First-principles data

Compound & Space group & Case & Theory & Remark & Result & measured \\
\hline
intermetallic La2Rh4PtSn3 & P-4m2 & - & DFT (r2SCAN) & - & Fermi-level DOS including spin-orbit effects 0.60 per eV per atom & - \\
yttrium molybdenum oxide YMoO3 & Pnma & (100) face, 5.9 Å thick film & DFT (r2SCAN) & not the ground state; doubtful: the cell's symmetry or starting geometry may have kept it from a lower structure & net magnetization 0.20 μ_B/atom & - \\
intermetallic Y4PdCu2Zn & R-3m & - & DFT (r2SCAN) & - & distance between the nearest yttrium and copper atoms 2.97 Å; distance between the nearest yttrium and palladium atoms 2.99 Å; distance between the nearest yttrium and zinc atoms 3.04 Å & - \\
barium titanium oxide Ba3Ti4O9 & C2 & - & r2SCAN+U & - & electron band mass 3.50 m0 & - \\
Y2ScGa2 & C2/m & - & DFT (r2SCAN) & - & mean Bader effective charge Q_B of Y 1.45 e; mean Bader effective charge Q_B of Sc 1.28 e; mean Bader effective charge Q_B of Ga -2.09 e & - \\
K3As & P63/mmc & - & r2SCAN + spin-orbit coupling & The undoped crystal's own electrons and holes change the coefficient by 10 μV/K or more up to 10¹⁹ per cm³ at 600 K and up to 10²⁰ at 900 K, and the second set's often at heavier doping and lower temperature too. Those values, of which some even have their sign reversed, hang on the gap, and on giving electrons and holes the same relaxation time. r2SCAN usually makes a gap too narrow. HSE06 gives these bands a gap of 0.71 eV; The holes are so heavy that they may hop rather than move in bands, which the calculation assumes & intrinsic thermopower at 600 K -350 μV/K; intrinsic thermopower at 900 K -234 μV/K & - \\
α-AlLiO6Si2 & - & - & HSE06+D3 & - & atomic volume 9.5 A^3/atom & volume = 9.72 Å³/atom (diffraction) \\
RhPd6Ag & C2/m & - & DFT (r2SCAN) & - & formation energy per atom 0.03 eV atom⁻¹ & - \\
8H-silicon carbide & - & +1.8% shear, axes [11-20] and [1-100] & DFT (r2SCAN) & - & threshold energy for strong absorption (10 per micrometer) 5.067 eV; reflectance at 589 nm 20.39 %; optical constant n at 589 nm 2.647; k at 589 nm 0.000; optical constant n at 193 nm 3.981; k at 193 nm 1.097 & unstrained SiC (phase not stated): refractive index = 2.68 (average index) \\
yttrium aluminum germanide Y2AlGe6 & C2/m & - & DFT (r2SCAN) & - & elastic stiffness constant C11 115 GPa; elastic stiffness constant C12 80.0 GPa; elastic stiffness constant C13 47.0 GPa; elastic stiffness constant C22 128 GPa; elastic stiffness constant C23 39.9 GPa; elastic stiffness constant C33 160 GPa & - \\
intermetallic Sc11Mg9Zn4 & Cmmm & - & DFT (r2SCAN) & - & g(E_F) 0.81 per eV per atom & - \\
MoP (10-10) deposited on Si (111) & - & - & r2SCAN+rVV10 with HSE06 band edges & this method failed a lab check: a barrier's change between two metals on one substrate & electron injection barrier 0.485 eV; hole injection barrier 0.631 eV & - \\